First-principles data

| crystal | space group | system | method | remark | result | observed |
|---|---|---|---|---|---|---|
| K2CaThTe4 | P2/m | - | hybrid DFT (HSE06) | - | calculated band-gap energy 1.94 eV | - |
| Ba2Pd5Ge4 | Cmce | - | DFT (r2SCAN) | - | magnetic moment per atom 0.00 μB/atom | - |
| TeO3 | R-3c | holes | r2SCAN with spin–orbit coupling | - | Seebeck coefficient S at T = 300 K and doping concentration 1e+18 cm⁻³ 758 μV K⁻¹; Seebeck coefficient S at T = 300 K and doping concentration 1e+19 cm⁻³ 560 μV K⁻¹; Seebeck coefficient S at T = 300 K and doping concentration 1e+20 cm⁻³ 362 μV K⁻¹; Seebeck coefficient S at T = 300 K and doping concentration 1e+21 cm⁻³ 167 μV K⁻¹ | - |
| Fe7(AsO4)6 | P-1 | - | r2SCAN+U | - | d ln μ/d ln V of the magnetic moment μ 0.07; bulk modulus −V(∂P/∂V) 99.0 GPa | - |
| CaV2O4 | Pnma | - | PBEsol+DMFT at 600 K, paramagnetic | - | largest equal-time local moment ⟨m_z²⟩^(1/2) from dynamical mean-field theory (DMFT) 2.14 μB; largest long-lived local moment of the paramagnet along a single axis from dynamical mean-field theory 1.94 μB; paramagnetic bandgap Eg calculated with DMFT 0.8 eV | optical gap = 0.07 eV (onset of optical conductivity, optical conductivity from reflectivity) |
| RbKNp2Cl8 | P-1 | - | r2SCAN+rVV10 shifted to the HSE06 gap | - | threshold energy for direct absorption of 1 per micrometer 3.95 eV; calculated energy difference ΔE (absorption onset minus band gap) 0.19 eV; threshold energy for direct absorption of 10 per micrometer 5.11 eV; α_dir(589 nm) 0.00 per μm; theoretical maximum power conversion efficiency of a 0.5 μm thick solar cell from direct absorption 0.2 % | - |
| corundum-type Mg4Ta2O9 | P-3c1 | +2% biaxial strain in the (11-20) plane | SevenNet-l3i5 (machine-learned potential) | - | strain energy Es 6.977 meV/atom; avg. in-plane stress (+ = tension) 4.914 GPa | - |
| ottemannite Sn2S3 | Pnma | - | PBE0 | - | calculated band-gap energy 2.26 eV | band gap = 1.14 eV (powder, optical measurement) |
| SrRh2As2 | I4/mmm | - | DFT (r2SCAN) | - | plasma frequency along the a axis 4.2 eV; Drude plasma energy ħω_p in the c direction 4.1 eV | - |
| Ca5Si2N6 | C2/m | Si vacancy, site 4i at 0.33 0 0.43 | hybrid DFT (HSE06) | - | charge-state transition level (+2/+1) referenced to the VBM 1.60 eV; charge-state transition level (+2/+1) under the CBM 2.12 eV | - |
| K6SBr2Cl2 | C2/m | - | r2SCAN with spin–orbit coupling | - | spin-orbit-induced spin splitting in the valence band 0.00 meV; valence-band spin-splitting coefficient α 0.00 eV Å; spin-splitting energy ΔE (CB) 0.00 meV; conduction-band spin-splitting coefficient α 0.00 eV Å | - |
| Cs2La2CeO6 | C2/m | - | hybrid DFT (HSE06) | - | calculated smallest direct gap 4.33 eV; calculated band gap with SOC 4.17 eV; calculated minimum direct band gap with spin-orbit coupling 4.17 eV | - |
| Sc5Mg2RuIr2 | P4/mbm | - | DFT (r2SCAN) | - | first-neighbor distance r(Sc–Ir) 2.66 Å; first-neighbor distance r(Sc–Ru) 2.77 Å; first-neighbor distance r(Mg–Ir) 2.89 Å | - |
| La2Pd3Sn2 | C2/m | - | DFT (r2SCAN) | - | optical reflectivity R at 450 nm 51 %; optical reflectivity R at 550 nm 51 %; optical reflectivity R at 633 nm 55 %; optical reflectivity R at 650 nm 56 % | - |
| PdAgAu | C2 | - | DFT (r2SCAN) | - | bulk modulus B0 146 GPa | - |
| ZrRuAg2 | I4/mmm | - | SevenNet-l3i5 (machine-learned potential) | - | ΔEf -0.02 eV atom⁻¹ | - |
| Sc8PdZn2 | C2/m | - | DFT (r2SCAN) | - | ρλ along the worst axis 33.7 ×10⁻¹⁶ Ω m²; transport spin polarization -4 % | - |
| LaMg2Ir | Cmcm | - | DFT (r2SCAN) | - | C44 33.0 GPa; C55 52.7 GPa; C66 18.7 GPa | - |
| PtTe2 on MoO3 | - | - | r2SCAN+rVV10 | unreliable, as it has next to no gap | binding energy between the layers 16.5 meV Å⁻²; interlayer distance 3.09 Å | - |
| Ba2Ag2CuMgF14 | C2/c | - | r2SCAN shifted to the HSE06 gap | - | long-wavelength index of refraction 2.96; high-frequency dielectric constant 8.78; 589 nm refractive index 1.70; birefringence Δn at long wavelengths 1.558; birefringence Δn at 589 nm 0.510; threshold energy for direct absorption of 1 per micrometer 0.68 eV | - |
| amorphous Fe–Ni–Nb (63 at.% Fe, 23 at.% Ni and 14 at.% Nb) | - | - | DFT (r2SCAN) | a learned potential made the glass; some cells are partly ordered | density 8.15 g/cm3 | - |
| YPt | Cmcm | - | DFT (r2SCAN) | - | spin polarization P of the electric current (P < 0 for minority spin) 0.00 %; minimum directional plasma frequency 3.84 eV; ωp (maximum over directions) 5.95 eV; product of bulk resistivity and electron mean free path 11.7 10⁻¹⁶ Ω m²; ρ0λ along the optimal transport axis 8.7 10⁻¹⁶ Ω m²; highest ρλ among the transport axes 20.5 10⁻¹⁶ Ω m² | - |
| Fr4KBr5 | I4/m | - | r2SCAN+rVV10 | - | energy above the convex hull 59 meV/atom; density 4.72 g/cm3; E_form (SOC) -1.931 eV atom⁻¹ | - |
| L21 Co2CrAl | - | - | Meep, on r2SCAN | - | ER of the wire-grid polarizer (WGP) at 365 nm 34.8 dB; WGP transmittance at 365 nm 75 % | - |
| GePb2Si2C4Sn | P1 | uniaxial strain ε = +1% along [001] | DFT (r2SCAN) | - | lowest zone-centre optic mode frequency (negative when imaginary) 88.59 cm-1 | - |
| AgCuAl2O4 | P-6m2 | - | DFT (r2SCAN) | - | Bader partial charge averaged over Ag sites 0.52 e; Bader partial charge averaged over Cu sites 0.57 e; Bader partial charge averaged over Al sites 2.59 e; Bader partial charge averaged over O sites -1.57 e | - |
| In3SeF7 | P3m1 | - | r2SCAN+rVV10 | - | C11 75.8 GPa; C12 26.0 GPa; C13 2.8 GPa; C33 12.1 GPa; C44 1.0 GPa; C14 -0.4 GPa | - |
| C14H10O4Sn | P-1 | - | hybrid DFT (HSE06) | - | calculated band-gap energy 3.01 eV | - |
| costibite CoSbS | Pmn21 | 121Sb Mössbauer spectrum | DFT (r2SCAN) | - | Sb isomer shift relative to InSb -0.53 mm/s; quadrupolar coupling constant at the Sb nucleus -16.31 mm/s; principal EFG component Vzz at the Sb site 37.2 ×10²¹ V/m²; antimony electric field gradient (EFG) asymmetry parameter 0.21 | - |
| CuTeSeBr | P21/c | temperature: 600, bands: hse06, carriers: holes, doping: 19 | perturbation theory (r2SCAN) | - | ion-clamped dielectric constant passed to AMSET 8.3 | - |
| Suzuki phase Na6CdCl8 | - | Cl interstitial | DD-RSH-CAM | - | charge-state transition level (+1/0) referenced to the VBM 3.05 eV; charge-state transition level (+1/0) under the CBM 5.05 eV; charge-state transition level (0/−1) referenced to the VBM 3.99 eV; charge-state transition level (0/−1) under the CBM 4.10 eV | - |
| film of orthorhombic Hf3AlN (001) on orthorhombic Ca3GeO (110) | - | - | r2SCAN+rVV10 | this method failed a lab check: work of separation | work of interfacial separation 2.24 J/m2 | - |